Calculated properties

Ba<sub>3</sub>P<sub>3</sub>O<sub>10</sub>Br in P2<sub>1</sub>2<sub>1</sub>2<sub>1</sub>, orthorhombic / HSE06 / calculated smallest direct band-gap energy E<sub>g</sub>,dir: 6.75 eV / calculated energy gap including spin-orbit interaction: 6.69 eV
MgI<sub>2</sub> in P4<sub>2</sub>/mnm, tetragonal / HSE06 / calculated smallest direct band-gap energy E<sub>g</sub>,dir: 3.17 eV / calculated energy gap including spin-orbit interaction: 3.06 eV / ρ<sub>calc</sub>: 4.36 g cm⁻³ / energy relative to competing phases: 81 meV per atom [measured: MgI2 (P-3m1): density 4.43 g/cm³ (observed density)]
rocksalt SrTe in Fm-3m, cubic / HSE06 / calculated smallest direct band-gap energy E<sub>g</sub>,dir: 3.29 eV [measured: smallest direct gap 3.6 eV (optical spectroscopy)]
SrZnPH in P4/nmm, tetragonal / HSE06 / calculated smallest direct band-gap energy E<sub>g</sub>,dir: 1.61 eV / calculated energy gap including spin-orbit interaction: 1.60 eV
ZnBi2B2O7 in Pba2, #32, on the r2SCAN structure / r2SCAN0 / calculated smallest direct band-gap energy E<sub>g</sub>,dir: 4.93 eV
InBr2 in Pnna / r2SCANh / calculated smallest direct band-gap energy E<sub>g</sub>,dir: 3.23 eV / calculated energy gap including spin-orbit interaction: 3.22 eV / ρ<sub>calc</sub>: 4.17 g cm⁻³ / energy relative to competing phases: 16 meV per atom [measured: density 4.22 g/cm³ (orthorhombic, 298 K)]
Sr<sub>2</sub>BiAuO<sub>6</sub> in C2/m, monoclinic / HSE06 / calculated smallest direct band-gap energy E<sub>g</sub>,dir: 3.08 eV / calculated energy gap including spin-orbit interaction: 2.90 eV / calculated direct band gap with SOC: 3.07 eV
Ca<sub>2</sub>InRuO<sub>6</sub> in C2/m, monoclinic / HSE06 / calculated smallest direct band-gap energy E<sub>g</sub>,dir: 2.56 eV
Ba<sub>3</sub>TiO<sub>5</sub> in I4/mcm, tetragonal / GW (G₀W₀@r2SCAN) / calculated smallest direct band-gap energy E<sub>g</sub>,dir: 4.79 eV / Z(VBM): 0.75 / QP renormalization factor Z<sub>CBM</sub>: 0.83 / calculated energy gap including spin-orbit interaction: 4.76 eV / calculated direct band gap with SOC: 4.77 eV
CuNiV4O12 in C2 / r2SCAN+U / calculated smallest direct band-gap energy E<sub>g</sub>,dir: 2.11 eV
MgSi<sub>9</sub>C<sub>9</sub> in P3m1, trigonal / PBEsol / calculated smallest direct band-gap energy E<sub>g</sub>,dir: 2.65 eV
maleevite (BaSi<sub>2</sub>B<sub>2</sub>O<sub>8</sub>) / HSE06 / calculated smallest direct band-gap energy E<sub>g</sub>,dir: 7.55 eV / calculated energy gap including spin-orbit interaction: 7.53 eV
CuUO<sub>3</sub>Cl in Imma, orthorhombic / r2SCAN+rVV10 / calculated smallest direct band-gap energy E<sub>g</sub>,dir: 0.56 eV
GdTiMoO<sub>6</sub> in P2<sub>1</sub>/m, monoclinic / r2SCAN+U / calculated smallest direct band-gap energy E<sub>g</sub>,dir: 1.42 eV
FeIn(BO<sub>3</sub>)<sub>2</sub> in R-3, rhombohedral / HSE06 / calculated smallest direct band-gap energy E<sub>g</sub>,dir: 3.72 eV
Ba2CaPo3 in P-3m1 / HSE06 / calculated smallest direct band-gap energy E<sub>g</sub>,dir: 2.44 eV / calculated energy gap including spin-orbit interaction: 1.15 eV / calculated direct band gap with SOC: 1.66 eV
Ca<sub>5</sub>O<sub>4</sub>(OH)<sub>2</sub> in P-3m1, trigonal / r2SCAN+rVV10 / calculated smallest direct band-gap energy E<sub>g</sub>,dir: 4.70 eV
MgMo<sub>2</sub>O<sub>5</sub> in Cmcm, orthorhombic / HSE06 / calculated smallest direct band-gap energy E<sub>g</sub>,dir: 2.04 eV
BaPdTe in P-6m2 / HSE06 / calculated smallest direct band-gap energy E<sub>g</sub>,dir: 0.79 eV / calculated energy gap including spin-orbit interaction: 0.51 eV / calculated direct band gap with SOC: 0.70 eV
CsNbO(P2O7) in P21/c / HSE06 / calculated smallest direct band-gap energy E<sub>g</sub>,dir: 5.19 eV / calculated energy gap including spin-orbit interaction: 5.19 eV
Ba<sub>2</sub>HfTiO<sub>6</sub> in P4mm, tetragonal / HSE06 / calculated smallest direct band-gap energy E<sub>g</sub>,dir: 4.14 eV / calculated energy gap including spin-orbit interaction: 4.10 eV / ρ<sub>calc</sub>: 7.22 g cm⁻³ / energy relative to competing phases: 1 meV per atom [measured: BaHf0.5Ti0.5O3 (alloy, amorphous): optical gap 4.6 eV (film, spectroscopic ellipsometry)]
FeRhNbO<sub>6</sub> in P4<sub>2</sub>nm, tetragonal / HSE06 / calculated smallest direct band-gap energy E<sub>g</sub>,dir: 1.55 eV
Ge0.743Pb0.257Te in R3m, random alloy / HSE06 / calculated smallest direct band-gap energy E<sub>g</sub>,dir: 1.16 eV / calculated bowing parameter b of the energy gap: -0.31 eV
Ba<sub>2</sub>OsN<sub>4</sub> in P2<sub>1</sub>/m, monoclinic / HSE06 / calculated smallest direct band-gap energy E<sub>g</sub>,dir: 3.18 eV / calculated energy gap including spin-orbit interaction: 3.11 eV / calculated direct band gap with SOC: 3.19 eV
Na<sub>2</sub>LaSbS<sub>4</sub> in Imma, orthorhombic / HSE06 / calculated smallest direct band-gap energy E<sub>g</sub>,dir: 2.65 eV / calculated energy gap including spin-orbit interaction: 2.05 eV / calculated direct band gap with SOC: 2.60 eV
beta-GaS in P6<sub>3</sub>/mmc, hexagonal / HSE06+D3 / calculated smallest direct band-gap energy E<sub>g</sub>,dir: 2.76 eV / calculated energy gap including spin-orbit interaction: 2.18 eV / ρ<sub>calc</sub>: 4.05 g cm⁻³ / energy relative to competing phases: -86 meV per atom [measured: smallest direct gap 3.05 eV (hexagonal), band gap 2.58 eV (2H beta layered hexagonal, 300 K, optical absorption), density 3.75 g/cm³ (hexagonal)]
C2H9AsN4O4S in P-1 / HSE06 / calculated smallest direct band-gap energy E<sub>g</sub>,dir: 4.60 eV / calculated energy gap including spin-orbit interaction: 4.52 eV
AgSbTe2 in R3m / HSE06 / calculated smallest direct band-gap energy E<sub>g</sub>,dir: 1.11 eV
SbSeI in Pnma, orthorhombic, on the r2SCAN+rVV10 structure / LC-ωPBE / calculated smallest direct band-gap energy E<sub>g</sub>,dir: 6.21 eV
TlBiS<sub>2</sub> in R-3m, rhombohedral, on the r2SCAN+rVV10 structure / CAM-B3LYP / calculated smallest direct band-gap energy E<sub>g</sub>,dir: 3.10 eV [measured: band gap 0.4 eV]
Na2BaCuF8 in P-1 / HSE06 / calculated smallest direct band-gap energy E<sub>g</sub>,dir: 3.57 eV
NbSbO<sub>4</sub> in P-1, triclinic / HSE06 / calculated smallest direct band-gap energy E<sub>g</sub>,dir: 3.48 eV / calculated energy gap including spin-orbit interaction: 3.46 eV / calculated direct band gap with SOC: 3.47 eV [measured: NbSbO4 (Pna21): band gap 3.1 eV (powder, diffuse reflectance); NbSbO4 (Pna21): band gap 3.1 eV (powder)]